{"compound": "Ba₄SrO(O₂)₄", "space_group": "I4/mmm", "method": "DFT (r2SCAN)", "volume per atom [Å³ per atom]": 16.8}
{"compound": "Zr₅S₈", "space_group": "R-3m", "method": "DFT (PBEsol)", "volume per atom [Å³ per atom]": 20.2}
{"compound": "CoSc2SbI2", "space_group": "R3m", "system": "no spin", "method": "r²SCAN+rVV10", "volume per atom [Å³ per atom]": 26.9}
{"compound": "Hf₆Zr₃GeO₂₀", "space_group": "P-42m", "method": "hybrid DFT (HSE06)", "volume per atom [Å³ per atom]": 10.9}
{"compound": "TiSnS2Se2", "space_group": "P1", "method": "DFT (LDA)", "remark": "doubtful", "volume per atom [Å³ per atom]": 21.3}
{"compound": "C₁₈H₁₂F₄", "space_group": "P-1", "system": "[010] axis strained uniaxially by -2%", "method": "HSE06+D3", "volume per atom [Å³ per atom]": 10.1, "expt.": "unstrained C18H12F4 (P-1): volume 10.41 Å³/atom (183 K, diffraction)"}
{"compound": "Sr₂OTe", "space_group": "P4/nmm", "system": "at 2 GPa", "method": "PET-OMAD-S+D3(BJ) (machine-learned potential)", "volume per atom [Å³ per atom]": 24.2}
{"compound": "Ca6HfS8", "space_group": "Fm-3m", "method": "DFT (r2SCAN)", "volume per atom [Å³ per atom]": 24.0}
{"compound": "GeSbTe₂I", "space_group": "P321", "method": "r²SCAN+rVV10", "volume per atom [Å³ per atom]": 33.5}
{"compound": "SrCrTeO₆", "space_group": "P-31c", "method": "DFT (r2SCAN)", "volume per atom [Å³ per atom]": 13.6}
{"compound": "PdSe₂Br₆", "space_group": "P-1", "system": "at 4 GPa", "method": "rVV10", "volume per atom [Å³ per atom]": 26.0}
{"compound": "NiPdIn4", "space_group": "P4/mmm", "method": "DFT (r2SCAN)", "volume per atom [Å³ per atom]": 20.7}
{"compound": "Li3Mg2RhO6", "space_group": "C2/m", "method": "DFT (r2SCAN)", "volume per atom [Å³ per atom]": 9.1}
{"compound": "Y2O2Te", "space_group": "I4/mmm", "system": "-1% biaxial strain in the (110) plane", "method": "rSCAN", "volume per atom [Å³ per atom]": 18.8}
{"compound": "NaMg₂Zn₂Bi₃", "space_group": "R-3m", "method": "DFT (PBEsol)", "volume per atom [Å³ per atom]": 27.6}
{"compound": "FeC₄O₄", "space_group": "Ibam", "system": "[100] axis strained uniaxially by +2%", "method": "r²SCAN+rVV10", "volume per atom [Å³ per atom]": 13.8}